{"compound": "LaTiF6", "space_group": "Immm", "method": "r2SCAN+U", "hole mass (along c) [m_e]": 12, "hole mass (along b) [m_e]": 22, "hole mass (along a) [m_e]": 24}
{"compound": "non-crystalline SiN0.163 (ρ = 2.393 g/cm³)", "method": "r2SCAN+rVV10", "remark": "a learned potential made the glass", "Young's modulus [GPa]": 126.845, "mean coordination": 3.843, "mean bond length [Å]": 2.235, "formation energy [eV/atom]": 0.020, "pressure [GPa]": -1.035}
{"compound": "CsBeBr3", "space_group": "C2/m", "method": "PET-OMat-S (machine-learned potential)", "volume [Å³/atom]": 36.3}
{"compound": "NiAlCrO4", "space_group": "#76", "method": "r2SCAN+U", "mean phonon frequency (Ni) [cm-1]": 216, "mean phonon frequency (Al) [cm-1]": 421, "mean phonon frequency (Cr) [cm-1]": 334, "mean phonon frequency (O) [cm-1]": 503}
{"compound": "carbon tetrachloride (CCl4)", "space_group": "#43", "method": "PET-MAD-S 1.6+D3(BJ) (machine-learned potential)", "formation energy [eV/atom]": -0.31}
{"compound": "Cd2Zn4S5Te", "space_group": "#143", "system": "biaxially strained by -4.5% in the (0001) plane", "method": "r²SCAN", "lattice constant a [Å]": 6.633, "lattice constant c [Å]": 6.743, "density [g/cm³]": 5.005, "mean distance to the nearest neighbour [Å]": 2.355, "shortest distance from Cd to its first shell of neighbours [Å]": 2.490, "longest distance from Cd to its first shell of neighbours [Å]": 2.770}
{"compound": "ordered VGa0.75Al0.25", "space_group": "#6", "method": "r²SCAN", "nearest neighbours (V–Ga) [Å]": 2.57, "nearest neighbours (V–V) [Å]": 2.57, "nearest neighbours (V–Al) [Å]": 2.59}
{"compound": "LaAuIn2", "space_group": "#139", "method": "r²SCAN", "interband ε2 (0.5 eV)": 77, "interband ε2 (0.75 eV)": 75, "interband ε2 (1 eV)": 74, "interband ε2 (1.25 eV)": 48, "interband ε2 (1.5 eV)": 27, "interband ε2 (2 eV)": 13}
{"compound": "CaTa2N4", "space_group": "#63", "method": "r²SCAN", "mean Bader charge (Ca) [e]": 1.49, "mean Bader charge (Ta) [e]": 2.60, "mean Bader charge (N) [e]": -1.67}
{"compound": "SrCa8Pd6", "space_group": "#148", "method": "r²SCAN", "field gradient Vzz (Sr) [×10²¹ V/m²]": 5.37, "field gradient's asymmetry (Sr)": 0.00, "quadrupole coupling size (Sr) [MHz]": 39.6, "highest NQR line (Sr) [MHz]": 6.60, "field gradient Vzz (Pd) [×10²¹ V/m²]": 2.16, "field gradient's asymmetry (Pd)": 0.31}
{"compound": "sinoite (disilicon dinitride oxide)", "system": "boron–vacancy complex (B_Si–Va_N)", "method": "HSE", "remark": "B_Si–v_N can rearrange into a lower defect", "transition level above valence band (0/-2) [eV]": 5.33, "transition level below conduction band (0/-2) [eV]": 1.27}
{"compound": "BaAu2SiSe4", "space_group": "#23", "method": "r²SCAN", "remark": "signs depend on the cell's orientation", "second-harmonic coefficient (d14) [pm/V]": 12.7}
{"compound": "NiPd2Zn3", "space_group": "P-3m1", "method": "r²SCAN", "volume [Å³/atom]": 13.2}
{"compound": "nitrosyl fluoride (NOF)", "space_group": "#19", "method": "HSE", "theoretical least direct gap [eV]": 5.13}
{"compound": "SrPb4Te2Se3", "space_group": "Cm", "method": "GGA-PBEsol", "remark": "doubtful", "hole mass (harmonic mean over directions) [m_e]": 0.233}
{"compound": "chromatite (calcium chromate)", "expt.": "density 3.12 g/cm³, bulk modulus 103.7 GPa (powder, energy-dispersive X-ray diffraction in a diamond anvil cell)", "method": "r²SCAN", "shear modulus [GPa]": 31.2, "Young's modulus [GPa]": 82.8, "Poisson ratio": 0.33, "density [g/cm³]": 3.17, "hydrostatic bulk modulus [GPa]": 78.2, "universal anisotropy index": 4.2}